Calculated properties

crystal & symmetry & system & experiment & functional & volume [A^3/atom] \\
\hline
Al2GaV2 & C2/c & - & - & r2SCAN & 14.7 \\
Ca3SSe2 & P-3m1 & at 2 GPa & - & r2SCAN & 24.4 \\
MgCaBa & Imma & - & - & PET-MAD-S 1.6 (machine-learned potential) & 42.5 \\
Cu2HgSnSe2Te2 & Fmm2 & - & - & optB88-vdW & 29.1 \\
PtIrLa & P-6m2 & - & - & r2SCAN & 22.5 \\
Tm2Na3SbTe6 & C2/m & - & - & r2SCAN+rVV10 & 30.6 \\
pyrochlore Ti2Dy2O7 & - & - & - & r2SCAN0 & 11.5 \\
zinc-blende ScN & F-43m & - & ScN (Fm-3m): volume 10.94 Å³/atom (diffraction) & r2SCAN & 14.6 \\
B44C3 & P1 & - & - & r2SCAN & 7.2 \\
AuB & P-3m1 & - & - & MS0 & 12.5 \\
SnCuAu & P4/nmm & - & - & r2SCAN & 18.2 \\
Ba3Hf2O7 & I4/mmm & -0.75% biaxial strain in the (100) plane & - & PBEsol & 15.4 \\
PdIrRh & Pmmn & - & - & r2SCAN & 14.2 \\
Ir6WNb & P-6m2 & - & - & HISS+SOC & 14.3 \\
HgMgTeSe & Cm & - & - & PET-MAD-S 1.6 (machine-learned potential) & 31.0 \\
CdHg2SeS2 & Cmc21 & - & - & r2SCAN+rVV10 & 26.5 \\
SnHfS4 & C2/m & - & - & BEEF-vdW & 25.1 \\
TiSr3O5 & Pmmn & no spin & - & r2SCAN+rVV10 & 14.5 \\
In4AgPt3Ba2 & P-4m2 & - & - & r2SCAN & 25.0 \\
SrLi4As2 & R-3m & - & - & PET-OMat-S (machine-learned potential) & 19.4 \\
Sc3LaO6 & Imm2 & - & - & MACE-MPA-0+D3(BJ) (machine-learned potential) & 12.5 \\
NpCs2I2Br4 & I4/mmm & - & - & r2SCAN+rVV10 & 39.9 \\
PdAgO2 & Pmmm & - & - & MACE-MPA-0 (machine-learned potential) & 14.0 \\
In5As4Sb & I-4 & - & - & r2SCAN+SOC & 29.7 \\
InNd4SbS9 & P43212 & - & volume 23.53 Å³/atom (293 K, diffraction) & SCAN & 24.1 \\
CuIrNb & Pnma & - & - & r2SCAN & 14.9 \\
AlGe2Si2As & Pmn21 & - & - & r2SCAN+rVV10 & 21.7 \\
Cs4K2Rb2SeS3 & Fmm2 & - & - & PET-MAD-S 1.6+D3(BJ) (machine-learned potential) & 41.3 \\
TiBa4Li4B30 & P4/m & - & - & r2SCAN & 10.1 \\
HgCa2Se3 & Cc & - & - & r2SCAN+rVV10 & 32.8 \\
SC16 GaAs & - & +1.5% biaxial strain in the (111) plane & unstrained GaAs (F-43m): volume 22.59 Å³/atom (diffraction) & PBEsol+D3(BJ) & 20.7 \\
Al5Pt4Sr2 & Fmmm & - & - & r2SCAN & 20.9 \\